DFT-PBEsol predicts that WRh5Al4 intermetallic in No. 123 has an incompressibility of 234 GPa.
DFT-r2SCAN gives Sc7BCl12 in R3 an incompressibility of 33 GPa.
DFT-r2SCAN gives ordered Cd0.25Zn0.75Te in No. 121 an incompressibility of 47 GPa.
r2SCAN+rVV10 gives tantalum niobium vanadium selenide (TaNb2VSe8) in No. 160 an incompressibility of 45 GPa.
DFT-r2SCAN predicts that Sr2PdAu intermetallic in No. 11 has an incompressibility of 43 GPa.
DFT-r2SCAN predicts that silver palladium fluoride (AgPdF4) in No. 14 has an incompressibility of 61 GPa.
DFT-PBEsol gives Fe2BiSbO8 in Immm (remark: not the ground state; doubtful) an incompressibility of 153 GPa.
DFT-r2SCAN predicts that SrSc2O4 in Cmcm has an incompressibility of 155 GPa.
r2SCAN+U predicts that La2NiO4 in I4/mmm has an incompressibility of 160 GPa.
r2SCAN+rVV10 gives Mg4Te3S in Pmn21 an incompressibility of 43 GPa.
DFT-r2SCAN gives Mn2RhAu6 in C2/m an incompressibility of 146 GPa.
r2SCAN+rVV10 predicts that barium gallium germanide (Ba2GaGe) in No. 38 has an incompressibility of 30 GPa.
r2SCAN+rVV10 gives thorium ditelluride in No. 164 an incompressibility of 21 GPa.
DFT-r2SCAN predicts that La4IrPt2 in C2/m has an incompressibility of 41 GPa.
DFT-r2SCAN gives Mn6CoRu intermetallic in No. 65 an incompressibility of 118 GPa.
DFT-r2SCAN gives WPd12 intermetallic in No. 204 an incompressibility of 175 GPa.
r2SCAN+U predicts that nickel selenite in No. 62 has an incompressibility of 115 GPa.
DFT-r2SCAN gives In2Ga8Al in P4/mmm an incompressibility of 47 GPa.
SevenNet-0 (machine-learned potential) predicts that Ni5In intermetallic in No. 189 has an incompressibility of 151 GPa.
PET-OMAD-S (machine-learned potential) gives Ti3Pb in I4/mmm an incompressibility of 109 GPa.
DFT-r2SCAN gives Sr2Ag3In intermetallic in No. 8 an incompressibility of 44 GPa.
DFT-r2SCAN gives Pd6Ag5Bi intermetallic in No. 71 an incompressibility of 131 GPa.
r2SCAN+rVV10 predicts that CaGeSe2 in No. 6 has an incompressibility of 43 GPa.
DFT-HSE06 gives ruthenium germanide (RuGe2) in No. 140 an incompressibility of 180 GPa.
SevenNet-0 (machine-learned potential) gives AuAgCuIn intermetallic in No. 156 an incompressibility of 83 GPa.
DFT-r2SCAN gives nickel disilicide in No. 225 an incompressibility of 162 GPa.
DFT-r2SCAN gives KH3FPO4 in No. 14 an incompressibility of 22 GPa.
BLYP gives scheelite calcium tungstate an incompressibility of 69 GPa. Experiment gives it a bulk modulus of 74 GPa (scheelite, powder, ADXRD in diamond-anvil cell).
r2SCAN+rVV10 predicts that aluminum tantalate in No. 12 has an incompressibility of 205 GPa.
MACE-MPA-0 (machine-learned potential) gives Ti2IrAl3 in Cmmm an incompressibility of 153 GPa.
r2SCAN+U gives nickel indium titanium oxide (NiIn2TiO6) in No. 146 an incompressibility of 178 GPa.
DFT-r2SCAN gives C15 Co2Ta in No. 227 an incompressibility of 229 GPa.